Na2ZnCl4 [Pnma] was studied in DFT (r2SCAN), where its volume per atom equals 25.0 A^3/atom.
silver gold fluoride (Ag6AuF12) [P-1] was studied in DFT (r2SCAN), where its volume per atom equals 15.2 A^3/atom.
Within hybrid DFT (HSE06), CaSrMgMoO6 [F-43m] is found to have a volume per atom of 12.0 A^3/atom.
Cu3SiTe [R-3m] was studied in r2SCAN+rVV10, where its volume per atom equals 16.4 A^3/atom.
lanthanum ruthenium phosphide (LaRu4P3) [P4/mmm] was studied in DFT (r2SCAN), where its volume per atom equals 16.2 A^3/atom.
Within DFT (r2SCAN), Mg3Al2SiO8 [Cm] ((010) in-plane biaxial strain of +1%) is found to have a volume per atom of 10.0 A^3/atom.
YScPt [P-62m] was studied in DFT (r2SCAN), where its volume per atom equals 22.6 A^3/atom.
mercury aluminum selenide (HgAlSe) [P-6m2] was studied in r2SCAN+rVV10, where its volume per atom equals 26.9 A^3/atom.
Within DFT (r2SCAN), LiRa2ReO6 [Fm-3m] is found to have a volume per atom of 14.2 A^3/atom.
indium zirconium telluride (InZr2Te4) [P2/m] was studied in DFT (r2SCAN), where its volume per atom equals 34.1 A^3/atom.
Within DFT-PBEsol, Hg4ZnSeTe4 [I-4m2] ((001) in-plane biaxial strain of +1%) is found to have a volume per atom of 32.3 A^3/atom.
SrCa2PSb [P4mm] was studied in SevenNet-l3i5 (machine-learned potential) (remark: doubtful: it relaxed to a cell whose proportions differ from the given one's by over 8%), where its volume per atom equals 36.5 A^3/atom.
ThNF [R-3m] ((0001) in-plane biaxial strain of +2.25%) was studied in DFT-PBEsol, where its volume per atom equals 15.7 A^3/atom.
Within DFT-PBEsol, perovskite KZnF3 [Pm-3m] (at 5 GPa) is found to have a volume per atom of 12.6 A^3/atom. Experimentally, KZnF3 (Pm-3m) at ambient pressure has a volume of 13.29 Å³/atom (diffraction).
cesium aluminum chromium oxide (CsAlCr2O8) [C2/m] was studied in DFT (r2SCAN), where its volume per atom equals 16.4 A^3/atom.
Within DFT (r2SCAN), lead protactinium sulfide (Pb2Pa2S7) [Imm2] is found to have a volume per atom of 23.2 A^3/atom.
CuGaSe2 [P-4m2] was studied in hybrid DFT (HSE06), where its volume per atom equals 22.1 A^3/atom. Experimentally, CuGaSe2 (I-42d) has a volume of 21.76 Å³/atom (293 K, diffraction).
Within DFT (r2SCAN), the Ba-Ag-In compound Ba2Ag3In [Cm] is found to have a volume per atom of 29.2 A^3/atom.
Within r2SCAN+rVV10, C9H10N2O5 [P-1] is found to have a volume per atom of 8.8 A^3/atom.
Within DFT (r2SCAN), sigma-Ta2Al [P42/mnm] is found to have a volume per atom of 17.0 A^3/atom.
Within DFT (r2SCAN), the Ca-Ag-Au compound CaAg2Au10 [Fmmm] is found to have a volume per atom of 19.1 A^3/atom.
Within DFT-PBEsol, LiCdPSe4 [I-4] is found to have a volume per atom of 26.2 A^3/atom.
Within DFT (r2SCAN), KZnScF6 [Imma] is found to have a volume per atom of 16.6 A^3/atom.
Within r2SCAN+rVV10, a random substitutional alloy of PbxBa1−xTe (x = 0.486) [Fm-3m] is found to have a volume per atom of 38.8 A^3/atom.